First-principles data

r²SCAN run on matlockite (PbFCl) (P4/nmm) finished: calculated VBM–CBM gap = 3.93 eV [expt.: band gap 5.2 eV (single crystal, reflection spectroscopy)]
HSE run on WPtIn4 (F222, orthorhombic) finished: calculated VBM–CBM gap = 0.48 eV
PBE0@PBE run on CaCd2As2 (P-3m1, trigonal) finished: calculated E_g^dir = 1.638 eV
r2SCAN linear response run on Sr2PbCu2O5 (Cm, monoclinic) finished: width of the magnon spectrum calculated by linear response = 383 meV, paramagnetic Curie temperature θ_p from linear-response theory = -288 K, spin-wave velocity (linear response) = 221.4 km/s
GGA-PBE run on GdTaB3 (P21/m) finished: volumetric mass density = 10.05 g cm⁻³, cohesive energy of the solid = 6.79 eV/atom, density of states at the Fermi energy = 0.27 per eV per atom
PW91 run on CaNi2Si2 (I4/mmm, tetragonal) finished: density of states within about 0.2 eV of the Fermi energy = 0.575 states/eV per atom
GGA-PBE run on MnSiB (Pmn21) finished: volumetric mass density = 4.96 g cm⁻³, E_hull (compound itself excluded from the hull) = 302 meV per atom, cohesive energy of the solid = 4.99 eV/atom, density of states at the Fermi energy = 0.33 per eV per atom
r2SCAN+U run on CoMnF8 (C2/m) finished: volumetric mass density = 3.80 g cm⁻³
r2SCAN+rVV10 run on SeO2 (P1) finished: bulk elastic modulus = 20 GPa
GGA-PBEsol run on NaSbF6 (Fm-3m), +3% uniaxial strain along [111], other dimensions held (remark: doubtful) finished: orientationally averaged effective hole mass (harmonic average) = 5.572 m_0
revTPSS run on HfSi5N8 (I-4, tetragonal), neutral vacant silicon site (site 1 of 2), supercell size: 28 atoms, reference: pure elements (remark: doubtful: it includes the strain energy of another functional's geometry) finished: E_form = 7.81 eV
G0W0@HSE06 run on Ni2InRuO6 (R3), start: HSE06 finished: HSE06+G0W0 band gap = 1.94 eV, smallest same-spin direct gap from G0W0 on top of HSE06 = 2.11 eV, CBM spin splitting ΔE_CBM (G₀W₀/HSE06) = 1.82 eV, splitting between majority- and minority-spin valence band edges in HSE06-based G0W0 = 0.37 eV
r2SCAN+U run on CuFeCl4 (P-42c, tetragonal) finished: volumetric mass density = 2.90 g cm⁻³, E_hull (compound itself excluded from the hull) = 59 meV per atom
r2SCAN+rVV10 run on IrB (P-6m2, hexagonal), (11-21) surface finished: workfunction = 5.08 eV
HSE run on MgGaF3 (R3m, rhombohedral) finished: calculated VBM–CBM gap = 4.67 eV
GGA-PBEsol run on ordered Mg0.5Zn0.5Se (R-3m, rhombohedral) finished: lowest ω_opt(Γ) (< 0 if imaginary) = 54.93 cm^-1
r²SCAN run on Co2TaAl (Fm-3m, cubic) finished: volumetric mass density = 10.42 g cm⁻³, E_hull (compound itself excluded from the hull) = -102 meV per atom, cohesive energy of the solid = 5.75 eV/atom, density of states at the Fermi energy = 0.19 per eV per atom
r²SCAN run on Cs2TlIrBr6 (P63mc, hexagonal) finished: V/N = 38.0 Å³/atom
SevenNet-0 (machine-learned potential) run on rhombohedral Sb (R-3m), +2% biaxial strain in the (0001) plane (remark: without LO-TO splitting) finished: ω_max(Γ) = 127 cm^-1 [expt.: unstrained Sb (rhombohedral beta-phase (grey arsenic type), R-3m): highest zone-centre phonon 149.2 cm⁻¹ (Raman spectroscopy)]
r²SCAN run on TiCo2Zn (Fm-3m, cubic) finished: maximum magnetic moment on an individual atom = 1.15 μB, saturation magnetization = 0.00 T, Fermi-level spin polarization magnitude = 0.0 %, energy gain of the FM state over the most stable alternative spin configuration = -40 meV per magnetic atom
r²SCAN run on BeB2S4 (P42/m) finished: volumetric mass density = 1.57 g cm⁻³, E_hull (compound itself excluded from the hull) = 137 meV per atom, cohesive energy of the solid = 4.56 eV/atom
GGA-PBE run on K2Hg3Ge2S8 (C2, monoclinic) finished: volumetric mass density = 4.27 g cm⁻³, E_hull (compound itself excluded from the hull) = -16 meV per atom, cohesive energy of the solid = 2.83 eV/atom [expt.: K2Hg3Ge2S8 (α, orthorhombic, Aea2): density 4.674 g/cm³ (from X-ray cell)]
GGA-PBE run on Gd3Mg (I4/mmm, tetragonal) finished: formation enthalpy = 0.00 eV/atom
GGA-PBE run on Sc2GaN3 (P-3m1, trigonal), (10-10) surface, 10.8 Å thick film (remark: doubtful: it includes the strain energy of another functional's geometry) finished: E_surf = 2.82 J/m^2
r2SCAN+rVV10 run on Ga4SnTeSe3 (Pnma, orthorhombic) finished: Fröhlich electron–LO-phonon coupling constant α for the conduction band = 0.50, binding energy of the large electron polaron = 12.9 meV, Fröhlich coupling constant for holes = 0.46, large hole polaron binding energy = 11.8 meV, average LO phonon energy = 26 meV
rev-vdW-DF2 run on PdBrCl (P-1, triclinic) finished: net magnetization = 0.00 μ_B/atom
GW (G0W0@PBE) run on zinc-blende AlP finished: calculated E_g^dir = 4.197 eV [expt.: smallest direct gap 3.6 eV (298 K, at zone centre)]
r²SCAN run on fluorite-type LaH2 finished: resistivity ρ at 300 K = 21.7 μΩ·cm [expt.: resistivity 30 μΩ cm (295 K)]
r²SCAN run on Ca3AgHg2Pb3 (P-6m2, hexagonal) finished: V/N = 27.4 Å³/atom
PBE+U run on GdCoGa4 (Cmcm, orthorhombic) finished: lattice constant a = 4.138 Å, b-axis length = 15.64 Å, unit cell dimension c = 6.482 Å
r²SCAN run on Y4MgH6 (I4/mmm, tetragonal), species: Mg, start: crystal (remark: the crystal is unstable) finished: ΔE for Mg(s) release = 0.14 eV/atom
GGA-PBEsol run on InYAl2N4 (I-4) finished: long-wavelength refractive index n_∞ averaged over polarisation directions = 2.499, birefringence (n_e − n_o) = -0.060